| Compound | Space group | Case | Method | Remark | Result | measured |
|---|---|---|---|---|---|---|
| YNiIn6 | P4/mmm | - | DFT (r2SCAN) | - | shortest Ni–In bond length 2.68 angstrom; nearest-neighbour In–In distance 2.74 angstrom; shortest Y–In bond length 3.40 angstrom | - |
| B33 CoZr | - | (0 1 0) surface | DFT (r2SCAN) | - | surface energy per unit area 1.60 J/m² | - |
| PtRhSr2 | Amm2, no. 38 | - | DFT (r2SCAN) | - | interband ε2 at 0.5 eV 9.3; interband ε2 at 0.75 eV 9.6; interband ε2 at 1 eV 14; interband ε2 at 1.25 eV 14; interband ε2 at 1.5 eV 12; interband ε2 at 2 eV 13 | - |
| Sr (111) on Li2O (111) | - | - | r2SCAN+rVV10 | this method failed a lab check: a work of adhesion's change between two substrates | ideal work of separation (W_sep) 0.26 J/m²; work of adhesion (capped at twice the metal surface energy) 0.26 J/m²; contact angle (CA) 114 degrees | - |
| Bi2NiTiO6 | R3 | double counting: following, bands: r2scan, kelvin: 600, wavelength: 633 | r2SCAN+DMFT at 600 K with no U on the anions, paramagnetic, at long wavelengths | - | zero-frequency electronic refractive index n(0) within DMFT 2.60 | - |
| alpha-Zr2N2S | - | neutral v_S defect, S-rich regime | DFT (r2SCAN) | - | unrelaxed defect formation energy 4.02 eV; change in net magnetic moment 0.1 Bohr magnetons | - |
| AuSrP | P-6m2, no. 187 | - | PBEsol+D3 | - | density of electronic states g(E) within roughly 0.2 eV on either side of the Fermi level 0.271 states/eV per atom; avg. Fermi velocity vF 3.993 10⁵ m/s | - |
| Co4FeTi3B2 | P4/mbm, no. 127 | - | DFT (r2SCAN) | - | K0 218 GPa | - |
| θ-Al2Cu | I4/mcm | +2.4% biaxial strain in the (100) plane | SevenNet-0 (machine-learned potential) | - | volume 14.9 A^3/atom | unstrained Al2Cu (I4/mcm): volume 14.96 Å³/atom (diffraction) |
| Ba2ScO3Cl | P4/nmm | - | DFT (r2SCAN) | - | elastic stiffness constant C11 139 GPa; elastic stiffness constant C12 66.6 GPa; elastic stiffness constant C13 41.3 GPa; elastic stiffness constant C33 92.6 GPa; elastic stiffness constant C44 31.1 GPa; elastic stiffness constant C66 71.8 GPa | - |
| Lu8CoIn3 | P63mc | - | DFT (r2SCAN) | - | formation energy per atom -0.40 eV per atom | - |
| cubic BeTe (110) with a cubic SrTl (110) overlayer | - | - | r2SCAN+rVV10 | - | minimum distance across the interface d_min 3.19 angstrom; interface dipole Δ -1.00 eV | - |
| La2SiO5 | C2/c, no. 15 | conduction electrons | r2SCAN + spin-orbit coupling | - | maximum PF/τ at 300 K 3.5 ×10¹⁰ W/(m K² s); maximum PF/τ at 600 K 7.5 ×10¹⁰ W/(m K² s); maximum PF/τ at 900 K 8.9 ×10¹⁰ W/(m K² s) | - |
| Cu2Sr3Si4 | C2/m, no. 12 | - | DFT (r2SCAN) | - | real part of the relative permittivity at 633 nm 3.9; absorptive part ε2 of the complex permittivity for 633 nm light 11 | - |
| Ba5P5I3 | C2/m, no. 12 | (0 0 1) surface, outermost layer I, subsurface Ba, P and P | r2SCAN+rVV10 | - | work function Φ 3.57 eV | - |
| ordered Ba0.5Sr0.5As | P-62m, no. 189 | at 300 kelvin | r2SCAN+rVV10 | - | median free path ℓ of the phonons that carry heat 25 nm; v_median of heat-carrying phonons 2.0 km s⁻¹; median relaxation time τ of the heat carriers 11 ps | - |
| ZrF | R-3m, no. 166 | - | r2SCAN+rVV10 | metallic, and in good metals electrons carry most of the heat | B/G 2.10; longitudinal elastic wave velocity (vl) 4.27 km s⁻¹; transverse sound velocity 2.31 km s⁻¹; Debye velocity 2.58 km s⁻¹; Debye characteristic temperature 302 K; amorphous limit of the lattice thermal conductivity 0.77 W/mK | - |
| delafossite CuYO2 | R-3m, no. 166 | v_O defect | r2SCAN with HSE06 band edges | further charges may be stable | (+/2+) double donor level above the valence band 1.01 eV; (+/2+) double donor level below the conduction band 2.91 eV; (0/+) donor level above the valence band 1.39 eV; donor ionization energy (0/+) 2.52 eV | - |
| alpha-As2Te3 | C2/m | - | DFT (r2SCAN) | - | formation energy per atom 0.00 eV per atom | formation enthalpy -37.7 kJ/mol (monoclinic, 298.15 K) |
| Sr3Si2As4 | C2/c | electrons | HSE06 + spin-orbit coupling | - | maximum PF/τ at 300 K 9.3 ×10¹⁰ W/(m K² s); maximum PF/τ at 600 K 26 ×10¹⁰ W/(m K² s); maximum PF/τ at 900 K 40 ×10¹⁰ W/(m K² s) | - |
| ReZrSe4 | C2/m, no. 12 | atomically thin sheet, 1-layer | rVV10 | doubtful: the cells may differ in a second way, such as a distortion that only some of them made, so their differences needn't come from the stated change | energy of cleavage 0.46 J/m² | - |
| SrV2(P2O7)2 | P-1 | - | r2SCAN+U | - | elastic stiffness constant C44 35.7 GPa; elastic stiffness constant C55 62.1 GPa; elastic stiffness constant C66 33.6 GPa; elastic stiffness constant C14 -5.1 GPa; elastic stiffness constant C15 -19.9 GPa; elastic stiffness constant C16 13.4 GPa | - |
| AlNiCe | P-62m, no. 189 | - | DFT (r2SCAN) | - | Ce 5d partial density of states at the Fermi level per eV per Ce atom 0.42; Ce 4f partial density of states at the Fermi level per eV per Ce atom 1.09; Ni 3d partial density of states at the Fermi level per eV per Ni atom 0.13; Al 3p partial density of states at the Fermi level per eV per Al atom 0.15 | - |
| Ni4Sc3Ge4 | Immm, no. 71 | - | DFT (r2SCAN) | - | mean Bader charge on scandium atoms 1.58 e; mean Bader charge on nickel atoms -0.41 e; mean Bader charge on germanium atoms -0.78 e | - |